Simulation summary

Task: estimate the r²SCAN+SOC result for In₂SiS₃ (No. 2) (remark: The undoped crystal's own electrons and holes change the coefficient by 10 μV/K or more up to 10¹⁸ per cm³ at 900 K, and the second set's often at heavier doping and lower temperature too. Those values hang on the gap, and on giving electrons and holes the same relaxation time. r2SCAN usually makes a gap too narrow. HSE06 gives these bands a gap of 1.02 eV).
Answer: conductivity-to-relaxation-time ratio (undoped, most conductive direction, 600 K) 0.0055 ×10¹⁸ per Ω m s, conductivity-to-relaxation-time ratio (undoped, most conductive direction, 900 K) 0.13 ×10¹⁸ per Ω m s, undoped σ/τ along the second-best conducting axis at 600 K 0.0032 ×10¹⁸ per Ω m s, undoped σ/τ along the second-best conducting axis at 900 K 0.073 ×10¹⁸ per Ω m s, lowest principal conductivity over scattering time at 600 K without doping 0.00062 ×10¹⁸ per Ω m s and lowest principal conductivity over scattering time at 900 K without doping 0.016 ×10¹⁸ per Ω m s

Q: What does r²SCAN+U give for CaV₂O₄ (No. 160)?
A: The shear modulus of elasticity is 46.4 GPa, the Young modulus is 126 GPa, the Poisson's coefficient ν is 0.36, the density ρ is 4.04 g/cm^3, the incompressibility K is 148 GPa and the elastic anisotropy (universal index) is 0.56.

Q: What does r²SCAN+U shifted to the HSE06 gap give for FeSO₄·2H₂O (No. 56)?
A: The direct absorption onset at α = 1 μm⁻¹ is 5.59 eV, the calculated optical absorption onset relative to E_g is 1.32 eV, the direct absorption onset at α = 10 μm⁻¹ is 6.49 eV, the coefficient of direct absorption for 589 nm light is 0.00 per μm and the theoretical maximum power conversion efficiency of a 0.5 μm thick solar cell from direct absorption is 0.0 %.

Task: estimate the DFT (r2SCAN) result for Ni₁₂Ga₃Ge (No. 123).
Answer: net magnetization 0.21 Bohr magnetons per atom

Q: What does DFT (r2SCAN) give for ZnBeSe2 (Pmn21) (at 300 K)?
A: The lattice contribution to the thermal conductivity is 18 W m⁻¹ K⁻¹, the isotope-pure lattice thermal conductivity (LTC) is 19 W m⁻¹ K⁻¹, the κ_lat (grain size 100 nm) is 8.1 W m⁻¹ K⁻¹, the phonon thermal diffusivity D_ph is 9.8 mm²/s, the isochoric volumetric heat capacity is 1.84 MJ/(m³ K) and the heat-capacity-weighted anharmonic linewidth-to-frequency ratio in percent is 0.66.

Task: estimate the r²SCAN+rVV10 with HSE06 band edges result for an Ag_Hg center in cinnabar-type mercuric selenide (No. 154) (under the most favorable growth conditions for the defect) (remark: further charges may be stable).
Answer: formation energy ΔE_f with the Fermi level at the center of the bandgap 0.28 eV

Task: estimate the DFT (r2SCAN) result for Ca11InP9 (Iba2).
Answer: nearest-neighbour P–P distance 2.25 angstrom, minimum indium–phosphorus bond distance d_min 2.61 angstrom and minimum calcium–phosphorus bond distance d_min 2.74 angstrom

Task: estimate the DD-RSH-CAM result for a Ti_Mg center in LiNbO3-type magnesium metatitanate (remark: further charges may be stable).
Answer: charge-state transition level (+2/+1) referenced to the VBM 4.06 eV, charge-state transition level (+2/+1) under the CBM 2.39 eV, charge-state transition level (+1/-1) referenced to the VBM 5.21 eV and charge-state transition level (+1/-1) under the CBM 1.24 eV

Task: estimate the r²SCAN+U result for RbKMnF₄ (No. 107).
Answer: convex hull distance ΔE_hull 9 meV atom⁻¹ and density ρ 3.54 g/cm^3

Task: estimate the r²SCAN+U result for CrVO4-type vanadium(III) orthophosphate (No. 63) (temperature: 300 K).
Answer: lattice thermal conductivity along the a axis 26 W m⁻¹ K⁻¹, LTC along the b-axis 20 W m⁻¹ K⁻¹ and LTC along the c-axis 18 W m⁻¹ K⁻¹

Q: What does DFT (r2SCAN) give for Mg₃TaRh₄ (No. 47)?
A: The small-sphere absorption in water over the 400–700 nm range is 14 μm²/μm³ and the small-sphere absorption in water over the 700–1350 nm range is 5.0 μm²/μm³.

Task: estimate the r²SCAN+SOC result for Ga₃PTe₃ (No. 8) (remark: The undoped crystal's own electrons and holes change the coefficient by 10 μV/K or more up to 10¹⁹ per cm³ at 300 K, up to 10²⁰ at 600 K and up to 10²⁰ at 900 K, and the second set's often at heavier doping and lower temperature too. Those values, of which some even have their sign reversed, hang on the gap, and on giving electrons and holes the same relaxation time. r2SCAN usually makes a gap too narrow. HSE06 gives these bands a gap of 0.38 eV).
Answer: 300 K undoped thermopower along the axis of third-highest σ -201 uV/K, 600 K undoped thermopower along the axis of third-highest σ -234 uV/K and 900 K undoped thermopower along the axis of third-highest σ -224 uV/K

Q: What does DFT (r2SCAN) give for AgGaAl (No. 156) (remark: metallic, and in good metals electrons carry most of the heat)?
A: The Pugh's ratio B/G is 2.26, the longitudinal sound velocity is 4.59 km s⁻¹, the transverse speed of sound is 2.42 km s⁻¹, the average sound speed v_avg is 2.71 km s⁻¹, the T_D is 315 K and the glass limit of κ_lat is 0.80 W m⁻¹ K⁻¹.

Task: estimate the the learned potential PET-MAD, at its own relaxed structure and not DFT's result for YAu₄P₂F (No. 12).
Answer: mean atomic volume of the MLFF-optimized structure 20.49 A^3/atom, MLIP formation energy (MLIP-relaxed structures) -0.957 eV/atom and formation energy with respect to competing phases, with relaxations and energies from the same ML interatomic potential 161 meV atom⁻¹

Task: estimate the G0W0 with spin-orbit coupling result for In6Te11Se4 (Cm).
Answer: calculated E_gap 1.69 eV

Q: What does DFT (r2SCAN) give for HfAu₂Zn (No. 194)?
A: The plasma energy ħω_p is 3.78 eV, the √⟨v_F²⟩ is 4.03 ×10⁵ m/s, the resistivity–mean free path product (ρλ) is 16.4 ×10⁻¹⁶ Ω m², the smallest principal plasma frequency is 2.98 eV, the ħω_p (max) is 4.12 eV and the ρλ along the most favorable axis is 14.9 ×10⁻¹⁶ Ω m².

Q: What does r²SCAN with HSE06 band edges give for Mg on Na's site in Na3Sn2ClF6 (R-3c) (site 6b at 0 0 0)?
A: The ZPL position for hole capture by a center of charge 0 is 3.03 eV, the relaxation energy for hole capture in charge state 0 is 1.26 eV, the ⟨ħω⟩ (h⁺ capture, initial q = 0) is 33 meV, the classical energy barrier for hole capture by multiphonon emission at charge 0 is 0.62 eV, the E_em (radiative h⁺ capture, initial charge 0) is 1.76 eV and the emission linewidth at 300 K for hole capture by the 0 charge state is 0.64 eV.

Q: What does DFT (r2SCAN) give for Li₄Ca₃Cr₂N₆ (No. 12)?
A: The largest spin magnetic moment in an atom-centered sphere is 0.99 μB.

Task: estimate the hybrid DFT (HSE06) result for the Ba 3d5/2 core level of Ba2InRuO6 (P-3m1).
Answer: E_B referred to the valence-band maximum (VBM) 773.70 eV

Task: estimate the DFT (r2SCAN) result for Y5Pd2Sn (I4/mcm).
Answer: DOS at E_F 0.90 per eV per atom

Task: estimate the r²SCAN with HSE06 band edges result for Ca vacancy in Ca2TiO4 (Pnma) (site 4a at 0 0 0) (remark: further charges may be stable).
Answer: PL band width W(300 K) for electron capture by the -1 state 0.63 eV

Task: estimate the DFT (r2SCAN) result for FeSi₃ (No. 74) (remark: the magnetic order is undecided).
Answer: net magnetization 0.04 Bohr magnetons per atom

Task: estimate the DFT (r2SCAN) result for MnCoAl₁₂ (No. 38).
Answer: net magnetization 0.00 Bohr magnetons per atom

Task: estimate the DFT (r2SCAN) result for Ca₅Ag₂In (No. 140).
Answer: Ca 3d partial density of states at the Fermi level per eV per Ca atom 0.45, Ag 4d partial density of states at the Fermi level per eV per Ag atom 0.025, In 5s partial density of states at the Fermi level per eV per In atom 0.022 and In 5p partial density of states at the Fermi level per eV per In atom 0.72

Q: What does r²SCAN+rVV10 give for La2YSb2 (P4/mbm) (remark: metallic, and in good metals electrons carry most of the heat)?
A: The Pugh's ratio B/G is 1.88, the longitudinal sound velocity is 4.03 km s⁻¹, the transverse speed of sound is 2.25 km s⁻¹, the average sound speed v_avg is 2.51 km s⁻¹, the T_D is 236 K and the glass limit of κ_lat is 0.48 W m⁻¹ K⁻¹.

Q: What does DFT (r2SCAN) give for SrIr₂ (No. 194)?
A: The average Sr Bader charge is 1.32 e and the average Ir Bader charge is -0.66 e.

Q: What does r²SCAN+SOC give for holes in Zn2SiSe4 (I-42m)?
A: The (PF/τ)_max (300 K) is 35 ×10¹⁰ W/(m K² s), the (PF/τ)_max (600 K) is 57 ×10¹⁰ W/(m K² s) and the (PF/τ)_max (900 K) is 61 ×10¹⁰ W/(m K² s).

Q: What does DFT (r2SCAN) give for Nb₆AlSn (No. 200)?
A: The nearest-neighbour Nb–Nb distance is 2.53 angstrom, the minimum niobium–aluminum bond distance d_min is 2.91 angstrom and the minimum niobium–tin bond distance d_min is 2.95 angstrom.

Q: What does DFT (r2SCAN) give for the (100) face of nickel disilicide (No. 225) (top layer a half layer of Ni, then 2 Si)?
A: The surface formation energy is 1.49 J m⁻².

In the lab, unstrained CaMoO4 (tetragonal scheelite, I41/a) shows a band gap of 4.5 eV (single crystal, optical absorption).
Task: estimate the hybrid DFT (HSE06) result for scheelite-type CaMoO4 (I41/a) (+6.75% shear strain between [110] and [001]).
Answer: calculated E_g^dir 5.037 eV, strain-induced change in total energy 6.360 meV atom⁻¹ and tangential stress 2.259 GPa

Task: estimate the DFT (r2SCAN) result for Ca₃MgSn₂ (No. 72).
Answer: formation enthalpy -0.63 eV/atom

Q: What does DFT (r2SCAN) give for CsCl-type TiRu?
A: The average Ti Bader charge is 1.45 e and the average Ru Bader charge is -1.45 e.